| Formula | Symmetry | Functional | V/N [A^3/atom] | measured |
|---|---|---|---|---|
| Al2InGa3As4N2 | Cm | PET-MAD-S 1.6 (machine-learned potential) | 19 | - |
| RbPb2Nb3O10 | Pc | r²SCAN | 15 | - |
| TiNI | P42/nmc | r²SCAN+D4 | 21 | TiNI (Pmmn): volume = 20.68 Å³/atom (diffraction) |
| BaGaGeH | P3m1 | MS2 | 21 | - |
| PbCl2-type ZrSb2 | - | r²SCAN+rVV10 | 24 | ZrSb2 (Pnnm): volume = 24.13 Å³/atom (diffraction) |
| LiInI | I4/mmm | r²SCAN+rVV10 | 28 | - |
| half-Heusler MgPdSb | F-43m | revTPSS | 21 | - |
| ZnO | F-43m | GGA-PBEsol | 12 | ZnO (P63mc): volume = 11.90 Å³/atom (293 K, diffraction) |
| NiAs-type MnSe | P63/mmc | r²SCAN | 20 | MnSe (P63mc): volume = 24.70 Å³/atom (diffraction) |
| Y3ThN4 | Pm-3m | r²SCAN | 15 | - |
| β-TeI | - | r²SCAN+rVV10 | 40 | volume = 37.97 Å³/atom (diffraction) |
| K2TaBr6 | I4/mmm | r²SCAN | 33 | - |
| chalcopyrite CuBSe2 | I-42d | r²SCAN | 17 | - |
| β-tin-type InSb | I-4m2 | r²SCAN+rVV10 | 27 | InSb (F-43m): volume = 33.98 Å³/atom (diffraction) |
| CdZnSSe | R3m | r²SCAN+D4 | 24 | - |
| CsPH2 | Amm2 | r²SCAN | 23 | - |